Computed values

When Li2PbS2 [P-3m1] is calculated with r2SCAN meta-GGA, the average volume per atom is 20.2 A^3/atom.

We ran r2SCAN+rVV10 on K2BaBiH [P4/mmm] and found that its average volume per atom is 31.7 A^3/atom.

When Y4ZnTe3 [Pm-3m] is calculated with r2SCAN+rVV10, the average volume per atom is 28.2 A^3/atom.

We ran r2SCAN+U on MgCo4O8 [R3m] and found that its average volume per atom is 10.2 A^3/atom.

When LaAuO2 [R-3m] (ε_biax = +1% in the (0001) plane) is calculated with MACE-MPA-0 (machine-learned potential), the average volume per atom is 19.8 A^3/atom.

When VCrIr3Co3 [P-6m2] is calculated with DFT (PBEsol), the average volume per atom is 12.1 A^3/atom.

When 3R-MoS2 [R3m] is calculated with GFN1-xTB (tight binding) (remark: doubtful: it relaxed to a cell whose proportions differ from the given one's by over 8%), the average volume per atom is 17.8 A^3/atom. Measurements on it find a volume of 17.73 Å³/atom (diffraction).

When Cr3AlC [Pm-3m] is calculated with r2SCAN meta-GGA, the average volume per atom is 12.3 A^3/atom.

When C15 TiFe2 [Fd-3m] is calculated with r2SCAN meta-GGA, the average volume per atom is 13.3 A^3/atom. Experimentally, TiFe2 (P63/mmc) has a volume of 12.89 Å³/atom (diffraction).

We ran r2SCAN meta-GGA on OsAlO4 [P21/c] (remark: doubtful) and found that its average volume per atom is 9.8 A^3/atom.

When In4AlN4Sb [R3m] (ε_biax = -1% in the (0001) plane) is calculated with r2SCAN meta-GGA, the average volume per atom is 17.4 A^3/atom.

When LiYbO2 [I41/amd] is calculated with r2SCAN meta-GGA, the average volume per atom is 12.0 A^3/atom.

We ran HSE06 hybrid DFT on Cs4B6Bi5Sb6 [R3] and found that its average volume per atom is 36.3 A^3/atom.

We ran r2SCAN meta-GGA on LaCoRuB2 [I-4m2] and found that its average volume per atom is 14.6 A^3/atom.

We ran r2SCAN meta-GGA on Au2HfO5 [Pmn21] and found that its average volume per atom is 12.7 A^3/atom.

When zircon-type LuPO4 is calculated with r2SCANh, the average volume per atom is 11.4 A^3/atom. As measured, LuPO4 (I41/amd) has a volume of 11.44 Å³/atom (298 K, diffraction).

When ZrMoSi4C6 [Pmm2] is calculated with HSE06 hybrid DFT, the average volume per atom is 11.6 A^3/atom.

We ran r2SCAN meta-GGA on Cu4SnGe [Cmcm] and found that its average volume per atom is 14.4 A^3/atom.

We ran r2SCAN meta-GGA on LaMgIrZn2 [Imm2] and found that its average volume per atom is 20.1 A^3/atom.

We ran PBE0 on Na2O2 [P-62m] and found that its average volume per atom is 12.3 A^3/atom. In experiments on it, the volume is 12.48 Å³/atom (diffraction).

When CAsOF7 [Cm] is calculated with rev-vdW-DF2, the average volume per atom is 14.0 A^3/atom.

We ran r2SCAN meta-GGA on Ca4Cu [C2/m] and found that its average volume per atom is 35.7 A^3/atom.

When D019 Ti3Sn [P63/mmc] is calculated with r2SCAN meta-GGA, the average volume per atom is 17.9 A^3/atom.

We ran r2SCAN meta-GGA on Mg2Zn3Ge [R-3m] and found that its average volume per atom is 17.1 A^3/atom.